Computed values

GaSnNO4 [Pmn21] by r²SCAN+rVV10 → formation energy with respect to competing phases 34 meV/atom, cohesion energy 4.84 eV/atom
C$_{3}$Se$_{2}$Cl$_{4}$ [P2$_{1}$/m] by r²SCAN+rVV10 shifted to the HSE06 gap → long-wavelength limit of the optical refractive index n$_{∞}$ 2.23, ion-clamped dielectric constant 4.99, real part of the complex refractive index at 589 nm 2.45, zero-frequency electronic birefringence Δn(0) 0.903, birefringence value (Δn) at λ = 589 nm 1.211, threshold energy for direct absorption of 1 per micrometer 2.65 eV
Cs$_{2}$PmUSe$_{4}$ [P2/m] by HSE06 (remark: 4f levels left out) → calculated E$_{g}$ (direct) 0.75 eV
Ag$_{8}$InSn$_{2}$ [C2/m] by r2SCAN → calculated band gap 0.00 eV
double perovskite Ba2MnMoO6 [Fm-3m], temperature: 300, mass of: Mo, mass: 127.6 by Boltzmann equation in the hybrid HSE06, with Mo's mass set to 127.6 → phonon ⟨Γ/ω⟩ at room temperature (HSE06, BTE, modified mass for one element) 3.10 %, four-phonon scattering fraction for heat-carrying phonons at room temperature (BTE, HSE06, one element's mass changed) 14.5 %, phonon mean free path at 50% cumulative lattice thermal conductivity at room temperature (BTE, HSE06, one element's mass changed) 7.7 nm
(01$\bar{1}$)-oriented Mg$_{4}$Mn$_{5}$Te$_{3}$O$_{18}$ surface [P$\bar{1}$] by r2SCAN (remark: may be polar) → surface energy σ 0.88 J m-2
LiCa$_{2}$AcSe$_{4}$ [P2/m] by r²SCAN+rVV10 shifted to the HSE06 gap → n(589 nm) at 37° from the a axis 2.42, index of refraction for b-polarized light (589 nm) 2.43, refractive index n for 589 nm light polarised at 19° to the c axis 2.46
PdRuIr$_{2}$Te$_{8}$ [P2$_{1}$/m] by r²SCAN+rVV10 → calculated band gap 0.00 eV
chalcopyrite AgInSe2 [I-42d] by LDA → formation energy from the elements -0.35 eV/atom; vs measured: formation enthalpy -241.8 kJ/mol
SrGa$_{2}$P$_{2}$ [P2/m] by r2SCAN → CBM effective mass 0.34 m_0
Ca2CuGa2 [C2/m] by r2SCAN → interband ε$_{2}$ at 3 eV 6.9, interband ε$_{2}$ at 5 eV 5.2
ruthenium dioxide [P4$_{2}$/mnm] by revTPSS → formation energy from the elements -0.98 eV/atom; vs measured: formation enthalpy -72.8 kcal/mol (298 K)
P-4m2 AlGaAs2(001) [zincblende (100)] on F-43m ZnSe(100), fit 2 by r²SCAN+rVV10 → smallest atom-to-atom distance between the two slabs 2.39 Å
V$_{3}$Co deposited on ZrO$_{2}$ by r2SCAN (remark: a learned potential made the glass) → work function of the separated electrode 3.917 eV, rigid work of separation 3.766 J m-2
F$\bar{4}$3m ZnSe(110) on a Fd$\bar{3}$m Ge(110) substrate by r²SCAN+rVV10 with HSE06 band edges → valence band lineup (ZnSe measured from Ge) -1.55 eV; vs measured: the interface of Ge with ZnSe: valence band offset 1.52 eV (Ge's edge is the higher)
calcium pyrovanadate [C2/m], Va$_\text{O}$, Wyckoff 2c, x = 0, y = 0, z = 0.5 by DD-RSH-CAM (remark: further charges may be stable) → (2+/1+) defect level above the top of the valence band 3.87 eV, (1+/0) defect level above the top of the valence band 6.61 eV
CaSn3S4 [R3] by r²SCANh → static ε$_{r}$ 23.7
BaAu$_{2}$SnSe$_{4}$ [I222], 300 K by r²SCAN+rVV10 → lattice thermal conductivity 0.83 W/(m·K), lattice thermal conductivity κ$_{pure}$ of isotopically pure material 0.84 W/(m·K), κ$_{lat}$ (grain size 100 nm) 0.67 W/(m·K), lattice heat diffusivity 0.60 mm²/s, isochoric heat capacity per unit volume 1.39 MJ/(m³ K), heat-capacity-weighted mean anharmonic linewidth relative to frequency (%) 3.3
orthorhombic copper germanium selenide [Imm2], Cu 2p, reference: copper, in space group 225 by r2SCAN → binding energy with respect to E$_{F}$ 932.45 eV, ΔBE -0.25 eV, initial-state contribution to the core-level shift -0.89 eV, final-state screening contribution to the chemical shift 0.64 eV
P$\bar{3}$m1 La$_{2}$O$_{3}$(0001)/P2$_{1}$/c La$_{2}$Si$_{2}$O$_{7}$(001) by r²SCAN+rVV10 → W$_{sep}$ 1.38 J m-2, shortest nearest-neighbour distance across the interface 2.17 Å, interfacial dipole shift -1.12 eV
ZrO2 [Pbcn] by PBEsol → cell volume per atom 12.2 Å^3/atom; vs measured: ZrO2 (P21/c): volume 11.70 Å³/atom (diffraction)
Ti$_{6}$Mn$_{5}$Ru [Immm] by r2SCAN → magnetic moment at the Ru site 0.24 μ_B
Ca$_{3}$BBiO$_{3}$ [P6$_{3}$/mmc] by MACE-MPA-0+D3(BJ) (machine-learned potential) (remark: without LO-TO splitting) → highest Γ-point phonon frequency 1224 cm^-1
Sr6ZrO8 [Fm-3m], electrons by r²SCAN + SOC → (S²σ/τ)_max at room temperature 13 ×10¹⁰ W/(m K² s), (S²σ/τ)_max at T = 600 K 38 ×10¹⁰ W/(m K² s), (S²σ/τ)_max at T = 900 K 68 ×10¹⁰ W/(m K² s)